Simulation summary

Formula; Space group; System; Functional; Result; observed
RaCo2(PO4)2·H2O; C2; -; HSE06; "calculated lowest direct bandgap 4.99 eV; calculated Eg^SOC 4.96 eV"; -
SbSeS5; P1; -; HSE06; "calculated lowest direct bandgap 2.41 eV; calculated Eg^SOC 2.35 eV; calculated minimum direct band gap with spin-orbit coupling 2.35 eV"; -
C16H20FNO2; P1; -; HSE06; "calculated lowest direct bandgap 5.35 eV; calculated Eg^SOC 5.35 eV"; -
Y2Ag3BiSe6; C2/m; -; HSE06; "calculated lowest direct bandgap 1.89 eV; calculated Eg^SOC 1.22 eV; calculated minimum direct band gap with spin-orbit coupling 1.53 eV"; -
Au2F12Mg; P-4m2; -; HSE06; "calculated lowest direct bandgap 3.53 eV; calculated Eg^SOC 3.47 eV; calculated minimum direct band gap with spin-orbit coupling 3.54 eV"; -
AsNaS2; P2_1/c; at the r2SCAN geometry; G0W0 from HSE06; calculated lowest direct bandgap 2.74 eV; band gap = 2.23 eV
Sc4O4Se3; Amm2; -; HSE06; "calculated lowest direct bandgap 1.38 eV; calculated Eg^SOC 1.36 eV"; -
Ag3LaS6Sb2; R3; -; HSE06; calculated lowest direct bandgap 2.37 eV; -
CuMnCl6; C2/m; -; HSE06; calculated lowest direct bandgap 1.79 eV; -
ytterbium(II) bromide; Pbcn; -; r2SCAN+rVV10; "calculated lowest direct bandgap 0.98 eV; calculated Eg^SOC 0.44 eV"; -
F7LaRh; P2_1/c; -; HSE06; calculated lowest direct bandgap 2.39 eV; -
SrNb2O4; Pmmn; -; HSE06; "calculated lowest direct bandgap 2.22 eV; calculated Eg^SOC 1.86 eV"; -
HgCd2SeS2; Cmc21; -; r2SCAN+rVV10; calculated lowest direct bandgap 0.81 eV; -
KMo2(P2O7)2; P-1; -; HSE06; calculated lowest direct bandgap 1.07 eV; -
CsK2Ag3Sb2; R-3m; -; r2SCAN+rVV10; "calculated lowest direct bandgap 1.27 eV; calculated Eg^SOC 1.14 eV"; -
C26H31NO3; P1; -; HSE06; "calculated lowest direct bandgap 5.32 eV; calculated Eg^SOC 5.25 eV"; -